Computed values

Crystal & Space group & System & expt. & Method & Result \\
\hline
Ti₃Cu₂ & No. 139 & - & - & r2SCAN & N(E) within ~0.2 eV of E_F 1.034 states/eV per atom \\
Nb₂S₃Te & - & two-dimensional structure, uniaxially strained by -0.8% along a shortest lattice vector & - & PBEsol & N(E) within ~0.2 eV of E_F 0.765 states/eV per atom; strain energy per atom 0.527 meV per atom; uniaxial stress as force per unit width (positive for tension) -0.589 N/m \\
PtNi₂Si₂ & No. 127 & - & - & PBEsol & N(E) within ~0.2 eV of E_F 0.168 states/eV per atom; VRH shear modulus G 62.94 GPa; VRH Young's modulus 172.1 GPa; C11 341.6 GPa; C12 170.9 GPa; C13 176.9 GPa \\
Zr₃S₃Se₂Te & No. 8 & -4.5% biaxial strain in (001), no Poisson relaxation & - & rev-vdW-DF2 & N(E) within ~0.2 eV of E_F 0.184 states/eV per atom; strain energy per atom 40.46 meV per atom; mean in-plane normal stress in the tension-positive convention -6.301 GPa \\
NbIr₂ & No. 141 & (001) facet, film 12.0 angstroms in thickness & - & r2SCAN & N(E) within ~0.2 eV of E_F 0.682 states/eV per atom \\
Ni2In-type MnCoGe & - & - & ordered moment 2.4 μB (hexagonal Ni2In-type, for Mn, NMR) & LDA & N(E) within ~0.2 eV of E_F 0.914 states/eV per atom; spin polarisation of the electronic states near the Fermi level -14.98 %; highest spin magnetic moment among all atomic sites 2.609 μB \\
Ta2MnFeRu4 & I4/mmm & - & - & PBEsol+SOC & N(E) within ~0.2 eV of E_F 0.843 states/eV per atom; highest spin magnetic moment among all atomic sites 3.300 μB; maximum absolute m_orb over all atomic sites 0.096 μB \\
RbCo₃O₆ & No. 12 & -1% isotropic strain within the (010) plane & - & BEEF-vdW & N(E) within ~0.2 eV of E_F 0.661 states/eV per atom; spin polarisation of the electronic states near the Fermi level -92.46 %; highest spin magnetic moment among all atomic sites 0.530 μB \\